{"formula": "La3UO6Cl3", "sg": "P6_3/m, no. 176", "xc": "r2SCAN", "Vzz at the La nucleus [×10²¹ V/m²]": -3.09, "asymmetry parameter of the electric field gradient at La": 0.54, "La quadrupolar coupling constant CQ (absolute value) [MHz]": 15.4, "highest NQR transition frequency for La [MHz]": 3.19, "Vzz at the U nucleus [×10²¹ V/m²]": -105, "asymmetry parameter of the electric field gradient at U": 0.00}
{"formula": "Ca2LaIr9", "sg": "R-3m", "xc": "r2SCAN", "DOS at EF with SOC [per eV per atom]": 0.99, "cohesive energy including spin-orbit coupling [eV per atom]": 5.90}
{"formula": "TlReF6", "sg": "C2/m, no. 12", "xc": "HSE06", "computed Eg^dir [eV]": 1.90}
{"formula": "a-HfO2-Al2O3-SiO2 (molar ratio 80.9:9.3:9.8)", "xc": "r2SCAN+rVV10", "remark": "a learned potential made the glass; this method failed its lab check; its conductivities tend to be low", "thermal conductivity at 600 K from Allen-Feldman theory [W/(m·K)]": 0.978}
{"formula": "KErCl4", "sg": "C2/c", "xc": "r2SCAN+rVV10", "formation energy per atom [eV per atom]": -2.56}
{"formula": "Zr2Pt2GaBi", "sg": "I-42d", "case": "+1% biaxial strain in the (110) plane", "xc": "r2SCAN+D3(BJ)-ATM", "computed minimum direct energy gap [eV]": 0.990}
{"formula": "BiSnSbO6", "sg": "P-31c, no. 163", "xc": "r2SCAN", "computed Eg^dir [eV]": 3.16, "computed band gap with SOC [eV]": 2.39, "observed": "BiSnSbO6 (cubic pyrochlore, Fd-3m): band gap = 2.83 eV (powder, UV-vis diffuse reflectance)"}
{"formula": "ScPSe3S", "sg": "P-1, no. 2", "case": "Sc_{i} defect, at the allowed chemical potentials that minimize its formation energy", "xc": "r2SCAN+rVV10 with HSE06 band edges", "formation energy (charge +3, Fermi level at VBM) [eV]": 0.34, "formation energy (charge +2, Fermi level at VBM) [eV]": 1.02, "formation energy (charge +1, Fermi level at VBM) [eV]": 1.79, "formation energy (charge 0, Fermi level at VBM) [eV]": 3.65}
{"formula": "Sr3W2O9", "sg": "C2/c", "case": "O 1s core level, reference: IrO2, in space group 136", "xc": "r2SCAN", "core-electron binding energy (CEBE) measured from the VB top [eV]": 527.99, "core-level shift [eV]": -2.01, "ΔBE (initial-state contribution) [eV]": -3.37, "core-hole screening contribution to the binding energy shift [eV]": 1.37}
{"formula": "ordered HgTe0.2S0.8", "sg": "P3m1, no. 156", "case": "neutral V_{S} defect, S-rich growth, 1b site at fractional coordinates 1/3, 2/3, 0.98", "xc": "r2SCAN+rVV10", "E_f [eV]": 1.20}
{"formula": "ZrCo2Zn", "sg": "Fm-3m", "xc": "r2SCAN", "single-crystal elastic constant C11 [GPa]": 201, "single-crystal elastic constant C12 [GPa]": 95.1, "single-crystal elastic constant C44 [GPa]": 82.0}
{"formula": "Y6C2N", "sg": "C2/m, no. 12", "xc": "r2SCAN+rVV10, with independent particles", "imaginary part of the film's refractive index at 248 nm": 1.36, "n (film, λ = 248 nm)": 1.89}
{"formula": "Ni7InP2", "sg": "I4/mmm, no. 139", "xc": "r2SCAN", "number of 3p electrons per phosphorus atom in filled states": 3.9, "phosphorus 3p band centre (filled states only, Fermi level at zero) [eV]": -5.77}
{"formula": "BiInO3 (bismuth indate)", "sg": "Pna2_1, no. 33", "case": "hole transport", "xc": "r2SCAN + SOC", "Seebeck coefficient S at T = 300 K and doping concentration 1e+18 cm⁻³ [μV K⁻¹]": 765, "Seebeck coefficient S at T = 300 K and doping concentration 1e+19 cm⁻³ [μV K⁻¹]": 567, "Seebeck coefficient S at T = 300 K and doping concentration 1e+20 cm⁻³ [μV K⁻¹]": 370, "Seebeck coefficient S at T = 300 K and doping concentration 1e+21 cm⁻³ [μV K⁻¹]": 179}
{"formula": "LiMg2RuH7", "sg": "P6_3/mmc, no. 194", "case": "Sc_{Mg} defect, chemical potentials set by the host's decomposition products", "xc": "r2SCAN with HSE06 band edges", "formation energy (charge +1, Fermi level at VBM) [eV]": -2.55, "formation energy (charge -1, Fermi level at VBM) [eV]": 5.35}
{"formula": "Fe6Ge5", "sg": "C2/m, no. 12", "xc": "r2SCAN", "ρ_calc [g/cm^3]": 8.00}